Simulation summary

compound & symmetry & system & method & result & expt. \\
\hline
monoclinic InAl$_{4}$Sb$_{5}$ & Cm, #8 & - & HSE06 hybrid DFT & lowest optical phonon at the zone centre (negative if imaginary) 47.59 cm⁻¹ & - \\
tetragonal CdZnTe$_{2}$ & I-42d, #122 & - & r2SCAN+rVV10 & mean phonon frequency (Cd) 97 cm-1; mean phonon frequency (Zn) 137 cm-1; mean phonon frequency (Te) 112 cm-1 & - \\
monoclinic RbGa$_{2}$I$_{8}$ & C2/m, #12 & - & r2SCAN+rVV10 & calculated band gap 0.25 eV & - \\
trigonal Ba$_{3}$SrTaNbO$_{9}$ & P3m1, #156 & +3% biaxial strain parallel to (0001) & HSE06 hybrid DFT & lattice constant a 6.116 Å; lattice constant c 7.390 Å; density 6.364 g/cm³; mean distance to the nearest neighbour 2.180 Å; shortest distance from Ba to its first shell of neighbours 2.875 Å; longest distance from Ba to its first shell of neighbours 3.063 Å & - \\
orthorhombic Sr$_{3}$GeS$_{4}$ & Pmm2, #25 & - & r2SCAN+rVV10 & electron density of states mass 1.5 m_e; effective density of conduction states at 300 K 4.8e+19 per cm³; distance to the next conduction band 1.74 eV; hole mass 0.76 m_e; hole density of states mass 1.5 m_e; effective density of valence states at 300 K 4.8e+19 per cm³ & - \\
orthorhombic Ba$_{2}$SrTi$_{3}$O$_{9}$ & Amm2, #38 & -1.5% biaxial strain parallel to (010) & MACE-MPA-0 (machine-learned potential) & volume 12.8 Å³ per atom & - \\
rhombohedral Na$_{2}$Ba$_{2}$Mg$_{15}$ & R-3m, #166 & - & r2SCAN+rVV10 & formation energy -0.04 eV per atom & - \\
Cs2Y2PuS6 & C2/m & - & r2SCAN+rVV10 & shear modulus 20.7 GPa; Young's modulus 52.4 GPa; Poisson ratio 0.27; density 4.29 g/cm³; hydrostatic bulk modulus 36.9 GPa; universal anisotropy index 0.89 & - \\
orthorhombic C$_{3}$H$_{3}$Cu$_{3}$I$_{3}$N$_{3}$ & Pnma, #62 & - & r2SCAN+SOC & valence spin splitting 0.00 meV; valence spin splitting coefficient α 0.00 eV Å; conduction spin splitting 0.00 meV; conduction spin splitting coefficient α 0.00 eV Å & - \\
monoclinic LaAg(CO$_{3}$)$_{2}$ & C2/c, #15 & - & r2SCAN shifted to the HSE06 gap & onset of direct absorption at 1 per μm 5.51 eV; calculated onset above band gap 0.55 eV; onset of direct absorption at 10 per μm 6.70 eV; direct absorption at 589 nm 0.00 per μm; efficiency of an ideal solar cell 0.5 μm thick by direct absorption 0.0 % & - \\
Ta2AlC MAX phase & P63/mmc & - & vdW-DF-cx & isotropic shear modulus 128 GPa; isotropic Young's modulus 318 GPa; isotropic Poisson's ratio 0.240; elastic constant C11 353 GPa; elastic constant C12 122 GPa; elastic constant C13 135 GPa & shear modulus 121 GPa (211 MAX phase), Young's modulus 292 GPa (polycrystal, experiment), Poisson's ratio 0.2 (211 MAX phase) \\
Cc Cu2SiSe3(010) on F-43m InAs(110) & - & - & r2SCAN+rVV10 & work of separation 0.492 J/m²; shortest distance across 2.38 Å; interface dipole 0.297 eV & - \\